Q: What does DD-r2SCANH give for BaSrSn2Te4 in P2/m?
A: The calculated smallest valence-to-conduction band gap at the same k-point is 1.853 eV.

Q: What does HSE give for hexagonal ZnO (zinc monoxide) in No. 186 (under biaxial strain of -0.5% in the (11-20) plane)?
A: The volume is 11.9 Å³ per atom.

Q: What does r²SCAN give for orthorhombic intermetallic LaCoGa2 in No. 65?
A: The volume is 20.0 Å³ per atom.

Q: What does r²SCAN give for a (210)-oriented surface of cubic Fe7Si (iron silicide) in No. 200?
A: The work function is 4.47 eV.

Q: What does r2SCAN with HSE06's shift give for amorphous Ge20Te65S15 (remark: a learned potential made the glass; this method failed a lab check: Tauc gap, between like materials)?
A: The calculated Tauc optical gap is 0.799 eV.

Task: estimate the r²SCAN result for BiNbO4 in Cmc21.
Answer: percent expansion of the a axis for 1% volume expansion 0.02, relative change in lattice constant b (%) for a volume expansion of 1% 0.48 and percent change in lattice parameter c per 1% change in volume 0.50

Q: What does r2SCAN+U give for monoclinic TlCr2SnO8 (thallium chromium tin oxide) in No. 12?
A: The calculated energy gap Eg in the insulating spin channel is 3.08 eV.

Task: estimate the r²SCAN result for the interface between tantalum digermanide and diamond (110).
Answer: interface energy 3.51 J m-2

Task: estimate the r²SCAN result for tetragonal Ba2Y2Si2O in No. 139.
Answer: volume 27.4 Å³ per atom

Task: estimate the HSE result for monoclinic Sn3Pb2SeTe4 in No. 12.
Answer: E_f -0.37 eV atom⁻¹

Measurements on LuN (Fm-3m) find a smallest direct gap of 1.55 eV (optical absorption edge), a band gap of 1.6 eV (rock-salt) and a density of 11.6 g/cm³.
Q: What does HSE give for LuN in Fm-3m?
A: The calculated minimum direct energy gap is 1.63 eV, the calculated band gap in the presence of spin-orbit coupling is 0.84 eV, the density is 11.66 g/cm3 and the formation energy with respect to competing phases is -668 meV atom⁻¹.

Q: What does r²SCAN give for orthorhombic GeO2 (germanium(IV) oxide) in No. 33?
A: The largest linear electro-optic coefficient is 1.44 pm/V, the largest EO figure of merit n³r is 6.33 pm/V and the highest n³r normalized by the relative permittivity in the field direction is 1.22 pm/V.

Q: What does r²SCAN give for LiNiAu6 in Pmmm?
A: The E_f is -0.12 eV atom⁻¹.

Task: estimate the SevenNet-l3i5 (machine-learned potential) result for Sb2O2S in C2/c (remark: doubtful: it relaxed to a cell whose proportions differ from the given one's by over 8%).
Answer: wavenumber of the lowest-lying optical phonon at the Brillouin zone centre (negative if imaginary) -70.17 1/cm

Task: estimate the r2SCAN+rVV10 result for the hexagonal pentatitanium trisilicide (10-10)/trigonal barium antimonate (10-11) interface.
Answer: shortest nearest-neighbor distance across the interface 1.87 Å and interfacial dipole -0.302 eV

Q: What does r²SCAN give for BaSr4H10 in R-3m?
A: The E_f is -0.62 eV atom⁻¹.